B2 WMo (Pm-3m) | DFT-PBE | atomic volume: 15.9 Å3/atom
Li2GeF6 (P42/mnm) | DFT-r2SCAN | atomic volume: 10.2 Å3/atom [measured: Li2GeF6 (P321): volume = 10.48 Å³/atom (diffraction)]